Simulation summary

Ag3Ti (space group P4/mmm) | r2SCAN | volume: 17.1 Å³ per atom
Ti2VBN2 (space group Cmcm), no spin | PBE | volume: 9.5 Å³ per atom
MgBaGe (space group P4/nmm) | r2SCAN | volume: 28.8 Å³ per atom; vs expt.: volume = 28.42 Å³/atom (diffraction)
silver niobate (space group Pbcm) | r2SCANh | volume: 12.2 Å³ per atom; vs expt.: volume = 12.15 Å³/atom (292 K, diffraction)
Ta3TiC4 (space group P4/mmm) | PET-OMAD-S (machine-learned potential) | volume: 10.7 Å³ per atom
galena (lead sulfide) | SevenNet-0 (machine-learned potential) | volume: 27.1 Å³ per atom; vs expt.: volume = 25.91 Å³/atom (150 K, diffraction)
AlCu3 (space group Pmmm) | PBEsol | volume: 12.0 Å³ per atom
CaN2 (space group Pa-3) | r2SCAN+rVV10 | volume: 14.2 Å³ per atom
SnCuCsF6 (space group I-4m2) | r2SCAN | volume: 19.3 Å³ per atom
Mg2PdPt4Zn3 (space group Pmm2) | r2SCAN | volume: 14.6 Å³ per atom
SnAuGd (space group P6_3mc) | PBE | volume: 24.4 Å³ per atom
tetragonal SiS2 (space group I-42d) | rev-vdW-DF2 | volume: 21.7 Å³ per atom; vs expt.: volume = 21.34 Å³/atom (diffraction)
TaNbCo6 (space group P-6m2), -1.2% uniaxial strain along [0001] | PET-OMat-S (machine-learned potential) | volume: 12.0 Å³ per atom
AlZr3 (space group Pm-3m), at 6 GPa | LDA | volume: 18.8 Å³ per atom; vs expt.: AlZr3 (Pm-3m) at ambient pressure: volume = 21.18 Å³/atom (diffraction)
InAlNSb (space group P3m1), -1% uniaxial strain along [0001] | r2SCAN+SOC | volume: 21.5 Å³ per atom
LaTaO6Te (space group C2/m), treated as non-magnetic | PBE | volume: 14.0 Å³ per atom